VGaO₄ (No. 63)
functional: r2SCAN
average volume per atom: 11.4 Å³/atom

CdCu₂SiSSe₃ (No. 8), +0.8% uniaxial strain along [100]
functional: r2SCAN
average volume per atom: 21.6 Å³/atom

CuAu₂Y₃Mg₃ (No. 189), +2.4% biaxial strain in the (11-20) plane
functional: PBEsol
average volume per atom: 22.1 Å³/atom

CuYCsBr₆ (No. 1)
functional: r²SCAN+U+rVV10
average volume per atom: 33.0 Å³/atom

TiCr₄Se₈ (No. 164)
functional: PBEsol
average volume per atom: 18.9 Å³/atom

FeIr3 (Pmmn)
functional: r2SCAN
average volume per atom: 13.8 Å³/atom

ZnPb₃S₃Te (No. 6)
functional: HSE06
average volume per atom: 32.5 Å³/atom

LaKSiO₄ (No. 14)
functional: r2SCAN
average volume per atom: 13.9 Å³/atom

Sn₂Cs₄Br₃Cl₉ (No. 38)
functional: r2SCAN
average volume per atom: 33.3 Å³/atom

ZnPt₄Ti₅ (No. 123)
functional: r2SCAN
average volume per atom: 15.4 Å³/atom

Cs₄Te₃SeS₂ (No. 2)
functional: r²SCAN+rVV10
average volume per atom: 38.7 Å³/atom

Rh₈Hf (No. 139)
functional: r2SCAN
average volume per atom: 14.4 Å³/atom

SnCu₂Br₆ (No. 148), at 2 GPa
functional: r²SCAN+D3(BJ)-ATM
average volume per atom: 25.1 Å³/atom

AlGa₂InAs₄ (No. 6), -1.5% uniaxial strain along [100]
functional: r2SCAN
average volume per atom: 24.0 Å³/atom

InPt₆Rh₂ (No. 136)
functional: r2SCAN
average volume per atom: 15.3 Å³/atom

Mn₂SiSe₄ (No. 65)
functional: HISS
average volume per atom: 22.0 Å³/atom

Ni₂CeMgP₂ (No. 164)
functional: HSE06
average volume per atom: 15.2 Å³/atom

Nb₂Ta₂As₅P₃ (No. 1)
functional: HSE06
average volume per atom: 17.1 Å³/atom

bcc Cr
functional: vdW-DF2
average volume per atom: 12.4 Å³/atom
lab value: volume = 11.99 Å³/atom (diffraction)

PtBa₃O₄ (No. 139)
functional: LDA
average volume per atom: 17.3 Å³/atom

Cu₂O₇Se₂ (No. 32)
functional: r²SCAN+rVV10
average volume per atom: 12.2 Å³/atom

WNiS₄ (No. 13)
functional: HSE06
average volume per atom: 16.1 Å³/atom

Mg₆B₁₄O₂₅NI (No. 196), no spin
functional: r²SCAN+U
average volume per atom: 9.4 Å³/atom

AgYAs₂ (No. 139)
functional: r2SCAN
average volume per atom: 20.6 Å³/atom

epsilon-Bi₂O₃, -1% uniaxial strain along [100]
functional: SevenNet-0+D3(BJ) (machine-learned potential)
average volume per atom: 17.1 Å³/atom
lab value: unstrained Bi2O3 (Pccn): volume = 17.62 Å³/atom (293 K, diffraction)

V₂Nb (No. 194)
functional: r2SCAN
average volume per atom: 15.1 Å³/atom

MoBr₃Cl (No. 12)
functional: r²SCAN+U+rVV10
average volume per atom: 27.9 Å³/atom

Hg₃PbBr₈ (No. 12)
functional: r²SCAN+rVV10
average volume per atom: 31.9 Å³/atom

Sn₄Mg₃ScBa₂ (No. 115)
functional: r2SCAN
average volume per atom: 29.8 Å³/atom

Co₄Fe₅Ti₃Si₄ (No. 225)
functional: r2SCAN
average volume per atom: 11.4 Å³/atom

Sc2SeO6 (P321)
functional: r2SCAN
average volume per atom: 11.1 Å³/atom

B20 CoSi (No. 198), -1.5% biaxial strain in the (110) plane
functional: GFN1-xTB (tight binding)
average volume per atom: 11.3 Å³/atom